HSE06 hybrid DFT gives Rb3Na2NpO6 in C2/m a theoretical band gap of 3.30 eV. HSE06 hybrid DFT predicts that ZnMoF6 in C2/m has a theoretical band gap of 2.22 eV. r2SCAN meta-GGA gives La2Pt4GaP3 in P-4m2 a theoretical band gap of 0.00 eV. r2SCAN+rVV10 gives cubic PbHfO3 in Pm-3m a theoretical band gap of 2.90 eV. Experiment gives PbHfO3 (perovskite, Pbam) a band gap of 3.4 eV (optical measurement). HSE12s predicts that Fe2Ni2Al in R-3m has a theoretical band gap of 0.00 eV. DFT-LDA predicts that YTi2Ge2 in I4/mmm has a theoretical band gap of 0.00 eV. HSE06 hybrid DFT gives KAuAsS3 in C2/m a theoretical band gap of 1.84 eV. HSE06 hybrid DFT predicts that NaB4N4H in P21/c has a theoretical band gap of 4.48 eV. HSE06 hybrid DFT predicts that CaWO4 in P2/c has a theoretical band gap of 4.97 eV. HSE06 hybrid DFT predicts that LaNiAl4Ge2 in R-3m has a theoretical band gap of 0.00 eV. r2SCAN meta-GGA gives Sr2Rh3Ge in R-3m a theoretical band gap of 0.00 eV. HSE06 hybrid DFT gives EuHAsO4 in P2/c a theoretical band gap of 1.79 eV. G0W0 with spin-orbit coupling predicts that ZrSi2O6 in C2/c has a theoretical band gap of 8.28 eV. SCAN+rVV10 predicts that TiWAl10 in P312 (under biaxial strain of +1% in the (0001) plane) has a theoretical band gap of 0.00 eV. HSE06 hybrid DFT predicts that Sc4Bi2SeS in I-4m2 (lattice parameters set to In4Bi2SeS values) has a theoretical band gap of 0.00 eV. HSE06 hybrid DFT gives Na2ZnPH in P21/m a theoretical band gap of 2.23 eV. r2SCAN meta-GGA gives Cu3Sn in P63/mmc a theoretical band gap of 0.00 eV. Experiment gives Cu3Sn (Cmcm) a band gap of 0 eV (metallic, no gap). HSE06 hybrid DFT gives Lu2HfO5 in C2/c a theoretical band gap of 6.24 eV. r2SCAN+U+rVV10 gives KV2Br8 in C2/m a theoretical band gap of 0.00 eV. HSE06 hybrid DFT predicts that α-NbO(PO4) has a theoretical band gap of 4.97 eV. HSE06 hybrid DFT gives Pb5Se7 in C2/m a theoretical band gap of 0.00 eV. r2SCAN meta-GGA predicts that Ta6Cr5Al in Immm has a theoretical band gap of 0.00 eV. HSE06 hybrid DFT gives Rb2Ga2Sb2O7 in P-3m1 a theoretical band gap of 4.56 eV. HSE06 hybrid DFT predicts that KPuO(PO4) in C2/c has a theoretical band gap of 2.70 eV. DD-r2SCANH with spin-orbit coupling gives Al6Ge5 in R-3c a theoretical band gap of 0.75 eV. evGW@r2SCAN gives CdF2 in Pnma a theoretical band gap of 6.59 eV. In experiments on CdF2 (Fm-3m), the band gap is 8.0 eV (approximate). DFT (PBEsol) gives the (11-20) surface plane of Mg4Pd3Au in R-3m (6.7 Å thick) a theoretical band gap of 0.00 eV. DFT (PBEsol) gives Nb2VN3 in R32 (+1.6% uniaxial strain along [1-100]) a theoretical band gap of 0.00 eV. DFT-LDA gives Cu3FeSe2S2 in Cmm2 (superlattice period 1 + 1) a theoretical band gap of 0.00 eV. r2SCAN meta-GGA gives MgFeRhPt in F-43m a theoretical band gap of 0.00 eV. PBEsol+SOC predicts that UBi2O6 in P-3m1 (under biaxial strain of +1% in the (0001) plane) has a theoretical band gap of 1.40 eV. HSE06 hybrid DFT predicts that Co2Fe3P6TeO24 in P1 has a theoretical band gap of 1.31 eV.